Computed values

The (10-11) surface of Zr2Ru3Sb2 (R3m) (ending in half a plane of Sb over Zr, from the bulk band edges) was studied in r2SCAN, where its surface ionization energy equals 3.6 eV.
Within r2SCAN, the (11-20) surface of rhombohedral Cd3Mg2S3Te2 (R3m) (4.3 Å thick film) is found to have a surface ionization energy of 6.2 eV.
The (11-20) surface of rhombohedral Zn3Be2Se5 (R3m) (7.7 Å thick film) was studied in vdW-DF2, where its surface ionization energy equals 6.1 eV.
Within HSE06, the (001) surface of monoclinic ZnCdTeSe (Cc) (terminated by Cd (out of CdZn), with TeSe beneath, from the bulk band edges) is found to have a surface ionization energy of 5.5 eV.
Within HSE06, the (010) surface of β-BaV2P4O14 (terminated by half a plane of Ba, with O beneath, from the bulk band edges) is found to have a surface ionization energy of 5.8 eV.
The (010) surface of monoclinic AlGaB2P4 (Cm) (8.7 Å thick film) was studied in r2SCAN, where its surface ionization energy equals 5.6 eV.
The (10-1) surface of Na3VF6 (P21/c) (ending in F over F, from the bulk band edges) was studied in HSE06, where its surface ionization energy equals 6.8 eV.
Within r2SCAN, the (100) surface of orthorhombic SrAs (Immm) (11.4 Å thick film) is found to have a surface ionization energy of 3.0 eV.
The (101) surface of tetragonal Bi2Ni2ZrMg (I-42d) (Ni-terminated, with MgBi beneath, from the bulk band edges) was studied in HSE06, where its surface ionization energy equals 3.9 eV.
Within HSE06, the (11-20) surface of Mg2FeNbO6 (R3) (ending in O over O, O and Mg2FeNb, from the bulk band edges) is found to have a surface ionization energy of 7.9 eV.
Within r2SCAN, the (01-11) surface of trigonal Nb4Ba5O15 (P-3m1) (BaO2-terminated, with O beneath, from the bulk band edges) is found to have a surface ionization energy of 6.0 eV.
A sheet of Ge2SSe (Pmc21) (3 layers) was studied in SCAN (remark: doubtful), where its surface ionization energy equals 4.9 eV. When Ge2SSe (alloy, Pnma) is measured, the surface ionisation energy is 5.6 eV (XPS).
Within r2SCAN, the (10-11) surface of trigonal NbLi2F6 (P-31m) (F-terminated, with F and Li beneath, from the bulk band edges) is found to have a surface ionization energy of 5.1 eV.
The (100) surface of CuAu-I ordered GaInAs2 (GaAs-terminated, with InAs beneath, from the bulk band edges) was studied in HSE06, where its surface ionization energy equals 5.3 eV.
Within r2SCAN+rVV10, the (100) surface of orthorhombic La2Se2S (Cmc21) (La2Se2S-terminated, with La2Se2S beneath, from the bulk band edges) is found to have a surface ionization energy of 4.2 eV.
The (213) surface of scheelite-type silver pertechnetate (O-terminated, with O, AgO2 and Tc beneath, from the bulk band edges) was studied in HSE06, where its surface ionization energy equals 8.1 eV.
The (001) surface of MgNb2S4 (Pnnm) (8.4 Å film) was studied in HSE06, where its surface ionization energy equals 4.6 eV.
Within HSE06, the (010) surface of monoclinic Ca5As4P4 (C2/m) (Ca-terminated, with CaAs2 beneath, from the bulk band edges) is found to have a surface ionization energy of 4.1 eV.
The (110) surface of calciborite (calcium metaborate) (Pccn) (Ca-terminated, with O beneath, from the bulk band edges) was studied in r2SCAN, where its surface ionization energy equals 4.8 eV.
A sheet of CaMgSbI (two layers, parallel, I over Ca) was studied in LDA, where its ionization energy equals 5.5 eV.
Within HSE06, the (100) surface of monoclinic MoO2(NO3)2 (molybdenyl nitrate) (P21/c) (O-terminated, with ON beneath, from the bulk band edges) is found to have a surface ionization energy of 9.6 eV.
Within HSE06, the (001) surface of tetragonal MgCa3Te4 (P4/mmm) (CaTe-terminated, with CaTe and MgTe beneath, from the bulk band edges) is found to have a surface ionization energy of 4.9 eV.
The (100) surface of orthorhombic CuAgF3 (Pnma) (11.1 Å thick film) was studied in HISS (remark: doubtful), where its surface ionization energy equals 8.2 eV.
Within r2SCAN+U, the (01-12) surface of rhombohedral WMn3O6 (R-3) is found to have a surface ionization energy of 4.7 eV.
Within r2SCAN, the (10-10) surface of trigonal Ga3Sr3SbSi2O14 (P321) (O-terminated, with Sr beneath, from the bulk band edges) is found to have a surface ionization energy of 7.5 eV.
The (011) surface of orthorhombic Mg2C3 (magnesium sesquicarbide) (Pnnm) (Mg-terminated, with C beneath, from the bulk band edges) was studied in r2SCAN, where its surface ionization energy equals 3.5 eV.
Within HSE06, the (100) surface of Ba5P4 (Pnma) (ending in 2 Ba over 2 Ba and P, from the bulk band edges) is found to have a surface ionization energy of 2.3 eV.
Within HSE06, the (103) surface of SrMn2As2 (I4/mmm) (ending in Mn over As, from the bulk band edges) is found to have a surface ionization energy of 4.0 eV.
The (010) surface of triclinic MnRbO2 (P-1) (Rb-terminated, with Rb and 3 O beneath, from the bulk band edges) was studied in r2SCAN+U, where its surface ionization energy equals 3.0 eV.
The (101) surface of orthorhombic distrontium germanide (Sr-terminated, with SrGe beneath, from the bulk band edges) was studied in r2SCAN, where its surface ionization energy equals 2.4 eV.
The (101) surface of CsDyMo2O8 (P2/c) (ending in O over O and 2 O, from the bulk band edges) was studied in HSE06 (remark: 4f levels left out), where its surface ionization energy equals 8.6 eV.
Within r2SCAN, the (11-20) surface of rhombohedral TaBa3NaO6 (R-3c) is found to have a surface ionization energy of 3.5 eV.